Cs2Hg3I8 (space group Cm) / HSE06 / calculated smallest direct gap 2.61 eV / calculated SOC-corrected band gap 2.31 eV / calculated lowest direct energy gap with spin–orbit effects 2.31 eV
Pb4SSe2Te (space group P4/mmm) / LDA / heat of formation -0.47 eV per atom
BaCa2YPd (space group P4/mmm) / r²SCAN / distance to the convex hull 91 meV atom⁻¹ / cohesive energy per atom 3.16 eV per atom / density 3.65 g/cm3
TlInCdGeSe4 (space group I222) / MACE-MPA-0 (machine-learned potential) / average volume per atom 28.5 A^3/atom
Gd3CuO6 (space group P-1) / r²SCAN and HSE06 / static ε_r 17.5
EuBr3·6H2O (space group P2/c) / r²SCAN+rVV10 / hole effective density of states (Nv) at 300 K 3.6e+20 cm^-3 / valence-band separation E_v1 − E_v2 within the VBM spin channel 0.00 eV / separation of the valence-band edges of the two spin channels 0.07 eV
Y2Pd3PtIn2 (space group P3m1) / r²SCAN / density of states at the Fermi level with spin-orbit coupling 0.58 per eV per atom
Sr3Se2S (space group Immm) / r²SCAN + spin-orbit coupling / valence-band spin-orbit splitting Δ_SO 0.32 eV / spin splitting ΔE_VB 0.00 meV / valence-band spin-splitting coefficient α 0.00 eV Å / spin splitting Δ_CB 0.00 meV / conduction band spin splitting parameter α_c 0.00 eV Å
Rb3U2NpTe6 (space group C2/m) / r²SCAN+rVV10 / average volume per atom 39.0 A^3/atom
HgAt (space group F-43m), lattice parameters set to AgAt values / r²SCAN / DOS within ~0.2 eV of E_F 0.576 states/eV per atom / Fermi-surface average of v_F 5.089 10⁵ m/s
Sc2Cd2O (space group P4/nmm) / r²SCAN+rVV10 / heat of formation -1.44 eV per atom
monoclinic HfO2, Lu-Li pair (Lu_Hf–Li_i) / HSE06 (remark: some electrons of Lu_Hf–Li_i(-2) may be the host's own; some electrons of Li_i(-1) may be the host's own) / binding energy (E_F at the CBM, positive if bound) -0.03 eV
ZnBeSe2 (space group Pmn2_1) / r²SCAN / maximum thickness-shear electromechanical coupling coefficient k² 0.5 % / thin-film piezo coefficient e31f (max.) 0.13 C m⁻² / largest energy harvesting figure of merit e_31,f²/ε 0.22 GPa
Na2SrSnBr6 (space group R3), on the lattice of Na2CaSnBr6 / HSE06 / calculated band gap 4.23 eV
TiCrRuGa (space group F-43m) / r²SCAN / logarithmic derivative of the magnetic moment with respect to volume 0.85 / K 180 GPa
V6SiAs (space group F4_132) / r²SCAN+rVV10 / calculated band gap 0.00 eV
CuCoRhF6 (space group P312), spins up-up-down / PBEsol / calculated band gap 0.17 eV
Fe5SiB2 (space group I4/mcm), u: 7.6, double counting: fixed, bands: r2scan, kelvin: 600 / r²SCAN+DMFT at 600 K with U = 7.6 eV and a fixed double counting, paramagnetic / PM-state E_gap (DMFT) 0.0 eV / largest long-lived local moment of the paramagnet along a single axis from dynamical mean-field theory 0.83 μ_B / max. local √⟨m_z²⟩ (DMFT) 1.89 μ_B [lab value: Fe5SiB2 (I4/mcm): band gap 0 eV (metallic, no gap)]
YbMgF4 (space group C2/c) / HSE06 / calculated smallest direct gap 2.12 eV / calculated SOC-corrected band gap 1.47 eV / calculated lowest direct energy gap with spin–orbit effects 1.47 eV
ZrAgB (space group Cmcm) / r²SCAN / lightness in the CIE L*a*b* color space 73 / a* value 2 / color parameter b* 0.00 / chroma in the CIE L*a*b* colour space 2
LaAu11Zn (space group C2/m) / r²SCAN / heat of formation -0.29 eV per atom
Gd(C6H4O3N)(SO4)·2H2O (space group P-1) / r²SCAN+rVV10 (remark: the magnetic order is undecided) / maximum atomic magnetic moment μ_max 6.89 μ_B / magnetisation μ_0M 0.30 T / energetic preference for ferromagnetism over the lowest-lying alternative ordering 0.0 meV per magnetic atom
WO3 (space group Cmcm), holes / r²SCAN + spin-orbit coupling / absolute Seebeck coefficient S(T = 600 K) at doping level N = 1e+18 cm⁻³ 788 μV/K / absolute Seebeck coefficient S(T = 600 K) at doping level N = 1e+19 cm⁻³ 590 μV/K / absolute Seebeck coefficient S(T = 600 K) at doping level N = 1e+20 cm⁻³ 392 μV/K / absolute Seebeck coefficient S(T = 600 K) at doping level N = 1e+21 cm⁻³ 195 μV/K
Ba2Sc2O5 (space group Ima2) / r²SCAN shifted to the HSE06 gap / n (E ∥ a, λ = 589 nm) 2.00 / real part of the refractive index for E ∥ b at 589 nm 1.98 / index of refraction for c-polarized light (589 nm) 1.97